With an independent-particle absorption spectrum (r²SCAN, shifted to HSE06's gap), we obtain for vacancy-ordered double perovskite Cs2PdI6 (gap: HSE06, wavelength: 589, thickness: 500) a calculated height of the onset of absorption above the band gap of 0.60 eV, a spread of the onset of absorption between polarisations of 0.00 eV, an absorption coefficient at 589 nm of 45.80 per μm, a limiting solar efficiency of a film 500 nm thick of 14.1 %, a refractive index at 589 nm of 1.86 and a birefringence at 589 nm of 0.000.

Calculations on TaRh2Zn (space group I4/mmm) with r²SCAN yield a net moment of 0.00 μB/atom.

With r²SCAN+rVV10, we obtain for Na2BaCdP2 (space group Pmc21) a volume of 24.7 Å³/atom.

Calculations on LiYSe2 (space group R-3m) with HSE yield a calculated band gap of 2.40 eV.

With r²SCAN, we obtain for CaSi2H4I2 (space group Fmm2) a density-of-states mass of the electrons of 1.69 mₑ, an electron mass in the lightest direction of 0.47 mₑ, an electron mass in the heaviest direction of 27.85 mₑ, an electrons' distance to the next band at their edge of 0.22 eV, a density-of-states mass of the holes of 1.55 mₑ and a hole mass in the lightest direction of 0.19 mₑ.

Calculations on Li2FeTe2 (space group Ibam) (double counting: following, kelvin: 600) with PBEsol+DMFT at 600 K, paramagnetic yield a paramagnet's gap by DMFT of 0.6 eV, a paramagnet's largest lasting local moment along one axis by DMFT of 3.7 μB and a largest instantaneous local moment along one axis by DMFT of 3.77 μB.

With GGA-PBE, we obtain for a (211)-oriented beta-HgS surface (space group F-43m) a surface energy of 0.17 J/m2.

Calculations on Fe2MnGa (space group P4/mmm) (non-spin-polarized) with r²SCAN yield an energy of formation of 0.49 eV/atom.

Calculations on K2CaMgF6 (space group Fm-3m) with DFT-LDA yield a mean electron mass of 0.53 m_e.

With r²SCAN+rVV10, we obtain for Ra2GaF7 (space group C2/m) a net moment of 0.00 μB/atom.

With GGA-PBE, we obtain for AgInTe2 (space group I-42d) a volume of 35.2 Å³/atom. In experiments on it, the volume is 33.02 Å³/atom (diffraction).

With r²SCAN with independent particles and HSE06's gap, at long wavelengths, we obtain for Ba2SrNbO5(OH) (space group P1) (gap: HSE06, wavelength: 1064, thickness: 500) a long-wave refractive index by independent particles of 1.94 and a long-wave birefringence by independent particles of 0.063.

With r²SCAN, we obtain for Ni5Ga3 (space group Cmmm) an energy of formation of -0.36 eV/atom.

Calculations on NbO (space group Pm-3m) with GGA-PBEsol yield a density of states within about 0.2 eV of the Fermi level of 0.373 states/eV per atom, a shear modulus (Hill average) of 162.2 GPa, a Young's modulus (Hill average) of 404.1 GPa, an elastic constant C11 of 588.8 GPa, an elastic constant C12 of 102.6 GPa and an elastic constant C44 of 123.1 GPa.

Calculations on P substituting for C (site 3 of 4) in SnGe7C4 (space group P3m1) (dopant: P, 25%) with r²SCAN yield a density of states within about 0.4 eV of the Fermi level of 0.252 states/eV per atom.

Calculations on rock-salt CaO (space group Fm-3m) with the Bethe-Salpeter equation (on r²SCAN's bands, from G0W0's gap) yield a calculated photon energy of the first bright exciton (counted from G0W0's gap) of 6.31 eV.

With GGA-PBEsol, we obtain for Ag (space group Fm-3m) a Drude plasma energy (mean over directions) of 9.206 eV, a resistivity times mean free path, ρλ (mean over directions) of 8.339 10⁻¹⁶ Ω m², a Poisson's ratio (Hill average) of 0.365, a longitudinal speed of sound in a polycrystal of 3.944 km/s, a transverse speed of sound in a polycrystal of 1.821 km/s and an elastic Debye temperature of 239.2 K. Experiment gives Ag (Fm-3m) a plasma energy of 9 eV, a Poisson's ratio of 0.37 (polycrystal, 295 K), a longitudinal speed of sound of 3.65 km/s (isotropic), a transverse speed of sound of 1590 m/s (from measured elastic properties) and a Debye temperature of 216 K (single crystal, from elastic constants, from literature single-crystal elastic constants).

With r²SCAN, we obtain for Na4Ti11O24 (space group Cmcm) a volume of 12.1 Å³/atom.

With r²SCAN, we obtain for Zr3Pt3BeSi2 (space group P-62m) (no spin) a density of 10.73 g/cm³, a cohesive energy of 6.37 eV/atom and a states at Fermi level of 0.60 per eV per atom.

Calculations on Li2RhGa (space group F-43m) with PET-OMAD-S (machine-learned potential) (remark: without LO-TO splitting) yield a top optical phonon of 431 cm-1.

Calculations on Sr2ZnN2 (space group I4/mmm) ((001) in-plane biaxial strain of +2.25%, no out-of-plane cell relaxation) with RPBE yield a mean electron mass of 0.34 m_e.

Calculations on TiMoC (space group I-4m2) with GGA-PBE yield a volume of 13.0 Å³/atom.

Calculations on zincblende CdTe (+2.4% uniaxial deformation along [110]) with PBEsol+D3 yield an energy relative to the unstrained cell of 1.921 meV/atom and a uniaxial stress, positive in tension of 0.772 GPa.

Calculations on Mg2La (space group Fd-3m) with GGA-PBEsol yield a lattice constant a of 8.677 Å, a density of 3.814 g/cm³ and a mean distance to the nearest neighbour of 3.244 Å. Measurements on it find a = 8.77 Å (Cu2Mg type (C15)) and a density of 3.677 g/cm³.